Simulation summary

Cu2ZnSiS4 (Pmn21), Pb substituting for Zn, 1 in 4
functional: r2SCAN
a-axis lattice constant: 7.566 angstrom
unit-cell parameter b: 6.382 angstrom
unit cell dimension c: 6.154 angstrom
mean distance between the dopant and its 4 nearest neighbours: 2.779 angstrom
relative variation of the volume per atom: 3.660 %

orthorhombic WO3 (Pbcm), Nb-for-W substitution (NbW), sublattice concentration 1/8
functional: r2SCAN
a-axis lattice constant: 3.873 angstrom
unit-cell parameter b: 7.758 angstrom
unit cell dimension c: 7.503 angstrom
mean distance between the dopant and its 6 nearest neighbours: 1.984 angstrom
relative variation of the volume per atom: 0.970 %

epsilon1-Cu3Ge (Pmmn), +3% biaxial strain in the (010) plane
functional: r2SCAN
a-axis lattice constant: 4.304 angstrom
unit-cell parameter b: 5.088 angstrom
unit cell dimension c: 4.657 angstrom
calculated density: 8.574 g/cm³
mean nearest-neighbour distance: 2.538 angstrom
minimum first-shell coordination distance d_min of Ge: 2.544 angstrom
observed: Cu3Ge (Pmmn): a = 4.2 Å (on the paper's own axes)

cubic ScPdZn4 (F-43m)
functional: r2SCAN
a-axis lattice constant: 7.110 angstrom

hexagonal Mn2Ge (P63/mmc), Ag-for-Mn substitution (AgMn) (11-fold site), 8.33% Ag-doped
functional: r2SCAN
a-axis lattice constant: 4.327 angstrom
unit cell dimension c: 5.396 angstrom
mean distance between the dopant and its 11 nearest neighbours: 2.780 angstrom
relative variation of the volume per atom: 6.189 %

ScInSSe (R3m)
functional: PBEsol
a-axis lattice constant: 3.748 angstrom
unit cell dimension c: 22.59 angstrom
calculated density: 4.907 g/cm³
mean nearest-neighbour distance: 2.729 angstrom

K3Cu3Th2S7 (Cmcm)
functional: BLYP
a-axis lattice constant: 4.162 angstrom
unit-cell parameter b: 14.721 angstrom
unit cell dimension c: 25.265 angstrom

B2 CoFe (Pm-3m), Bi-for-Fe substitution (BiFe), sublattice concentration 1/16
functional: r2SCAN
a-axis lattice constant: 2.871 angstrom
mean distance between the dopant and its 8 nearest neighbours: 2.594 angstrom
relative variation of the volume per atom: 3.490 %